Computed values

At the PET-OMat-S (machine-learned potential) level, trigonal LaCu3As2 (P-3m1, no. 164) (remark: without LO-TO splitting) shows a top zone-centre optical mode of 193 cm⁻¹.

According to PET-OMat-S (machine-learned potential), rhombohedral CsLaSSe (R3m, no. 160) (remark: without LO-TO splitting) has a top zone-centre optical mode of 206 cm⁻¹.

At the PBEsol level, Zr3Sc3Ru2Pt4 (I4/mmm) (remark: without LO-TO splitting) shows a top zone-centre optical mode of 268 cm⁻¹.

At the PBEsol level, HgAt2 (I-42d) (remark: without LO-TO splitting) shows a top zone-centre optical mode of 105 cm⁻¹.

At the r2SCAN+rVV10 level, gamma-AlO(OH) (Cmc21, no. 36) (remark: without LO-TO splitting) shows a top zone-centre optical mode of 3302 cm⁻¹. Experimentally, it has a highest zone-centre phonon of 3290 cm⁻¹ (boehmite, orthorhombic, powder, 300 K, FTIR).

According to r2SCAN+U+rVV10, triclinic Mn3Fe4V6O24 (P-1, no. 2) (remark: without LO-TO splitting) has a top zone-centre optical mode of 966 cm⁻¹.

At the r2SCAN level, monoclinic BaZnAlF7 (P21/c, no. 14) (remark: without LO-TO splitting) shows a top zone-centre optical mode of 649 cm⁻¹.

At the r2SCAN+rVV10 level, orthorhombic Ag2HgSnSe2S2 (Fmm2, no. 42) (remark: without LO-TO splitting) shows a top zone-centre optical mode of 321 cm⁻¹.